Computed values

PBEsol predicts that Be (#194) has a mean linear thermal expansivity at 300 K of 9.947 ×10⁻⁶ K⁻¹, a mode-averaged Grüneisen parameter at T = 300 K of 1.130, an isobaric heat capacity Cp at T = 300 K of 15.69 J/(mol K) and an entropy at 298.15 K of 8.759 J/(mol K). Experimentally, it has a linear thermal expansion coefficient of 12 10⁻⁶/K (hexagonal), a Grüneisen parameter of 1.17, a heat capacity of 16.4 J/(mol K) (298.15 K, evaluated compilation) and a standard entropy of 9.5 J/(mol K) (hcp, 298 K).

PBEsol gives ordered MgSiAs1.5P0.5 (#5) a mean linear thermal expansivity at 300 K of 2.600 ×10⁻⁶ K⁻¹, a mode-averaged Grüneisen parameter at T = 300 K of 0.313, an isobaric heat capacity Cp at T = 300 K of 87.72 J/(mol K) and an entropy at 298.15 K of 112.20 J/(mol K).

PET-OMAD-S (machine-learned potential) predicts that the hafnium germanide HfGe (#225) has a mean linear thermal expansivity at 300 K of 8.186 ×10⁻⁶ K⁻¹, a mode-averaged Grüneisen parameter at T = 300 K of 1.467, an isobaric heat capacity Cp at T = 300 K of 47.74 J/(mol K) and an entropy at 298.15 K of 69.86 J/(mol K).